Simulation summary

| Crystal | Space group | Case | experimental value | Method | Remark | Result |
|---|---|---|---|---|---|---|
| ScYS3 | Cmcm | - | - | r2SCAN+rVV10 | - | largest principal effective mass of holes 1.16 m_e; splitting between the top two valence bands at the VBM 0.36 eV; smallest vertical gap to the next band up among states near the conduction band edge 0.70 eV; minimum VB1–VB2 splitting over states near the VBM 0.29 eV |
| RuNiP | Pnma | - | - | r2SCAN | - | total magnetic moment per atom 0.05 μ_B/atom |
| 4 nm film of Ga17In19N36 doped with strontium | - | - | - | VASP (HSE06 on PBE+U geometries) | - | trap level above the valence band edge 0.8015 eV; log₁₀ of the Shockley-Read-Hall (SRH) carrier lifetime -9.50 s; internal quantum efficiency at 1000 A/cm² 0.759 % |
| L1₁-ordered CuPt | - | under 20 GPa | - | r2SCAN | - | average Fermi velocity 8.535 10⁵ m/s; Drude ħω_p (rms average over x, y and z) 7.592 eV; ωp (basal plane) 8.486 eV; ħω_p,c 5.375 eV; direction-averaged ρλ 7.819 10⁻¹⁶ Ω m²; ρλ perpendicular to the c-axis 6.367 10⁻¹⁶ Ω m² |
| B3 beryllium selenide | - | -1.2% axial strain in the [110] direction | - | GFN1-xTB (tight binding) | - | volume 16.9 Å^3/atom |
| NiCuNa2F6 | P21/c | - | - | a study of an altermagnet's splitting in HSE06 (with r2SCAN+U's k-mesh correction) | from a coarse k-mesh | mean altermagnetic spin-splitting energy calculated with the HSE06 hybrid functional 0.027 eV |
| AuBaSi | P63/mmc | - | - | r2SCAN | - | mass density 7.38 g cm⁻³; signed distance to the hull of all other phases (positive above) 49 meV/atom; atomization energy per atom 4.04 eV atom⁻¹; DOS at the Fermi level 0.68 per eV per atom |
| lithium strontium orthosilicate (Li2SrSiO4) | P3121 | - | - | r2SCAN | - | total magnetic moment per atom 0.00 μ_B/atom |
| FrAs4O6Cl | P6/mmm | - | - | r2SCAN+rVV10 | - | mass density 4.70 g cm⁻³; signed distance to the hull of all other phases (positive above) -18 meV/atom |
| Co3TiB2 | P6/mmm | treated as non-magnetic | - | PBE | - | enthalpy of formation -0.47 eV atom⁻¹ |
| OsSiSe | P21/c | - | - | r2SCAN | - | enthalpy of formation -0.25 eV atom⁻¹ |
| Ra2P2PoS5 | P1 | - | - | r2SCAN+D4 | - | volume 29.2 Å^3/atom |
| Ge3Si | P-4m2 | -3% equibiaxial strain in (001) | - | r2SCAN | - | strain energy 20.08 meV/atom; average in-plane normal stress (+ tensile, − compressive) -5.088 GPa |
| Ca3Mn2O7 | Cmc21 | - | band gap 1.29 eV (polycrystal, 295 K, diffuse reflectance) | r2SCAN | - | calculated smallest direct band-gap energy Eg,dir 1.45 eV |
| LuB3C | Cmmm | - | - | r2SCAN | - | mass density 6.85 g cm⁻³; atomization energy per atom 6.49 eV atom⁻¹; DOS at the Fermi level 0.22 per eV per atom |
| CrCuBa2O6 | P2 | - | - | r2SCAN+U | - | calculated band gap 0.06 eV |